DFT results

* cubic barium disilicide, +1.2% biaxial strain in the (001) plane: r2SCAN (remark: without LO-TO splitting) ω_max(Γ) 345 cm-1; vs experiment: BaSi2 (orthorhombic, Pnma): highest zone-centre phonon 486 cm⁻¹ (film, Raman microscopy)
* CuAuInSn2 (P3m1): PBEsol (remark: without LO-TO splitting) ω_max(Γ) 188 cm-1
* SrAl₄ (I4/mmm, no. 139): r2SCAN (remark: without LO-TO splitting) ω_max(Γ) 368 cm-1
* Ti₆Ga₂N (P4/mmm, no. 123): r2SCAN (remark: has imaginary modes; without LO-TO splitting) ω_max(Γ) 643 cm-1
* IrSb (P63/mmc): vdW-DF3-opt2 (remark: without LO-TO splitting) ω_max(Γ) 172 cm-1
* Ca₂HgNSb (P4/mmm, no. 123): r2SCAN (remark: without LO-TO splitting) ω_max(Γ) 423 cm-1
* akimotoite (magnesium metasilicate), +4.5% shear strain between [11-20] and [0001]: MACE-MPA-0 (machine-learned potential) (remark: without LO-TO splitting) ω_max(Γ) 774 cm-1; vs experiment: unstrained MgSiO3 (R-3): highest zone-centre phonon 802 cm⁻¹ (powder, 293 K, Raman spectroscopy)
* Ni₅Al₃ (Cmmm, no. 65), +1% biaxial strain in the (010) plane: r2SCAN (remark: without LO-TO splitting) ω_max(Γ) 398 cm-1
* CaBiAsO₆ (P312, no. 149): PBEsol (remark: without LO-TO splitting) ω_max(Γ) 644 cm-1
* rhombohedral Bi (R-3m), -1.6% biaxial strain in the (11-20) plane: LDA (remark: without LO-TO splitting) ω_max(Γ) 96 cm-1; vs experiment: unstrained Bi (rhombohedral, R-3m): highest zone-centre phonon 100 cm⁻¹ (inelastic neutron scattering)
* In₅N₂P₃ (R3m, no. 160): PBEsol (remark: without LO-TO splitting) ω_max(Γ) 516 cm-1
* SrBrCl (Cmmm, no. 65): rev-vdW-DF2 (remark: without LO-TO splitting) ω_max(Γ) 220 cm-1
* Sn₅Si₇ (Cm, no. 8): PET-OMAD-S (machine-learned potential) (remark: without LO-TO splitting) ω_max(Γ) 460 cm-1
* SnSbTe₃ (P2₁/m, no. 11): rVV10 (remark: without LO-TO splitting) ω_max(Γ) 152 cm-1
* La6N4SO (C2/m): PBEsol (remark: without LO-TO splitting) ω_max(Γ) 395 cm-1
* cesium hexachloroplumbate(IV) (P3̄m1, no. 164): HSE06 (remark: without LO-TO splitting) ω_max(Γ) 274 cm-1
* ScAgLiAl (F4̄3m, no. 216): PBEsol (remark: without LO-TO splitting) ω_max(Γ) 379 cm-1
* YCu₂Si₂ (I4/mmm, no. 139): r2SCAN (remark: without LO-TO splitting) ω_max(Γ) 452 cm-1
* BaNiTeO₆ (P312, no. 149): r2SCAN+U (remark: without LO-TO splitting) ω_max(Γ) 696 cm-1
* KIrSe2 (P-3m1): SevenNet-0 (machine-learned potential) (remark: without LO-TO splitting) ω_max(Γ) 184 cm-1
* PbMgF₄ (Cmcm, no. 63): PBEsol (remark: without LO-TO splitting) ω_max(Γ) 609 cm-1
* Cs₃TbF₆ (Fm3̄m, no. 225): r2SCAN (remark: has imaginary modes; without LO-TO splitting) ω_max(Γ) 500 cm-1
* YCuOTe (P4/nmm), at 5 GPa: HSE06 (remark: without LO-TO splitting) ω_max(Γ) 515 cm-1
* CrCo₂In (Fm3̄m, no. 225): PBEsol (remark: without LO-TO splitting) ω_max(Γ) 242 cm-1
* SrCoF6 (R-3): r2SCAN+U (remark: has imaginary modes; without LO-TO splitting) ω_max(Γ) 627 cm-1
* Cu₂SiS₃ (Imm2, no. 44): PET-OMat-S+D3(BJ) (machine-learned potential) (remark: without LO-TO splitting) ω_max(Γ) 558 cm-1
* Ca2Pd2GaSn3 (Cm): PET-OMat-S (machine-learned potential) (remark: without LO-TO splitting) ω_max(Γ) 179 cm-1
* InGa3Te3S (P3m1), +2% biaxial strain in the (0001) plane, other dimensions held: rVV10 (remark: without LO-TO splitting) ω_max(Γ) 260 cm-1
* Zr₂VTiSi₄ (Pm, no. 6): PBEsol (remark: without LO-TO splitting) ω_max(Γ) 436 cm-1
* AgAl2AsSe2 (I-4m2): r2SCAN (remark: without LO-TO splitting) ω_max(Γ) 405 cm-1
* NbVPt8 (Cmmm), on the lattice of NbVAu8: r2SCAN (remark: without LO-TO splitting) ω_max(Γ) 197 cm-1
* CuAgGa₂Se₂Te₂ (P1, no. 1): r2SCAN (remark: without LO-TO splitting) ω_max(Γ) 232 cm-1